Simulation summary

formula  symmetry  system  lab value  theory  result
KNaMg2F6  Amm2  -  -  DFT (r2SCAN)  electronic contribution to the dielectric constant 1.95; minimum optical vibrational frequency 46 1/cm; highest Γ-point phonon frequency including LO–TO splitting 615 1/cm; 1/ε∞ − 1/ε_0 0.458
CsTl3I4  Cmmm  -  -  DD-r²SCANH with spin-orbit coupling  DD-r²SCANH Eg(min. direct) − Eg(fundamental) 0.00 eV
CdCl2  R-3m  -  volume 24.94 Å³/atom (diffraction)  r²SCAN+D4  mean atomic volume 25.1 Å^3/atom
La2MoO6  C2/m  -  La2MoO6 (I-42m): band gap 3.65 eV (powder, absorption edge from reflection spectrum)  hybrid DFT (HSE06)  theoretical min. direct gap 2.66 eV
Cu2SnBr2F4  I4/mmm  -  -  r²SCAN+rVV10  ρ_calc 5.08 g/cm3; cohesive energy of the solid 3.61 eV per atom
NaLaAu2Sb2  P-3m1  -  -  r²SCAN+rVV10  formation energy per atom -0.78 eV per atom
LiCd2P2  I4/mmm  -  -  r²SCAN+rVV10  lowest q = 0 optical phonon frequency ν_opt (minus sign if imaginary) -139.3 1/cm
HgSe  P43  -  HgSe (F-43m): band gap 0.0 eV (zero-gap material)  hybrid DFT (HSE06)  theoretical min. direct gap 2.41 eV
MgIn2Zr2S8  Imm2  -  -  DFT (r2SCAN)  ρ_calc 3.77 g/cm3; cohesive energy of the solid 4.54 eV per atom
TiSiC2  P3m1  (11-20) surface, 8.1 Å film  -  HSE03  theoretical band gap 1.56 eV
TiPdGe  F-43m  -  -  DFT (r2SCAN)  formation energy per atom -0.67 eV per atom
CsCuTiF7  Cmcm  -  -  r²SCAN+U  formation energy per atom -3.01 eV per atom